Simulation summary

At the r2SCAN with spin–orbit coupling level, orthorhombic CrCuGeS$_{4}$ in Imma, orthorhombic shows a magnetic anisotropy constant of 0.022 MJ/m³ and a magnetic anisotropy energy of 0.017 meV per magnetic atom. At the r2SCAN with spin–orbit coupling level, hexagonal Cr$_{3}$InTe$_{3}$ in P6$_{3}$/m, hexagonal shows a magnetic anisotropy constant of -1.80 MJ/m³ and a magnetic anisotropy energy of -0.68 meV per magnetic atom. According to r2SCAN with spin–orbit coupling, tetragonal CuPt$_{6}$Rh in P4/mmm, tetragonal has a magnetic anisotropy constant of 4.99 MJ/m³, a magnetic anisotropy energy of 3.7 meV per magnetic atom, a magnetic anisotropy field of 49 T, a magnetic hardness parameter of 9.75, a bound on the energy product of 13 kJ/m³ and a spin magnetisation of 0.26 T. According to r2SCAN with spin–orbit coupling, tetragonal Au$_{2}$MnPd in P4/mmm, tetragonal has a magnetic anisotropy constant of -6.35 MJ/m³, a magnetic anisotropy energy of -2.6 meV per magnetic atom and a spin magnetisation of 0.81 T. At the r2SCAN with spin–orbit coupling level, trigonal Ag$_{2}$FeKO$_{8}$V$_{2}$ in P-3, trigonal shows a magnetic anisotropy constant of -0.21 MJ/m³ and a magnetic anisotropy energy of -0.25 meV per magnetic atom. According to r2SCAN with spin–orbit coupling, tetragonal Mn$_{8}$N in I4/mmm, tetragonal has a magnetic anisotropy constant of -0.091 MJ/m³. According to r2SCAN with spin–orbit coupling, monoclinic CaFeO$_{6}$Si$_{2}$ in C2/c, monoclinic has a magnetic anisotropy constant of 0.17 MJ/m³ and a magnetic anisotropy energy of 0.12 meV per magnetic atom. According to r2SCAN with spin–orbit coupling, Hf4Fe5Al in P4/mmm has a magnetic anisotropy constant of 3.78 MJ/m³, a magnetic anisotropy energy of 0.71 meV per magnetic atom and a spin magnetisation of 0.20 T. According to r2SCAN with spin–orbit coupling, tetragonal Y2MnGa8 in P4/mmm has a magnetic anisotropy constant of 0.082 MJ/m³ and a magnetic anisotropy energy of 0.10 meV per magnetic atom. According to r2SCAN with spin–orbit coupling, Ti6Co5Rh in Immm has a magnetic anisotropy constant of 0.0058 MJ/m³, a magnetic anisotropy energy of 0.0012 meV per magnetic atom and a spin magnetisation of 0.37 T. At the r2SCAN with spin–orbit coupling level, Fe2AlB2 in P4/mbm shows a magnetic anisotropy constant of -2.15 MJ/m³, a magnetic anisotropy energy of -0.29 meV per magnetic atom and a spin magnetisation of 0.79 T. Measurements on Fe2AlB2 (Cmmm) find a saturation moment per atom of 0.48 μB (2 K, saturation magnetisation). At the r2SCAN with spin–orbit coupling level, MgVP2O7 in P-1 shows a magnetic anisotropy constant of 0.019 MJ/m³, a magnetic anisotropy energy of 0.014 meV per magnetic atom and a spin magnetisation of 0.29 T.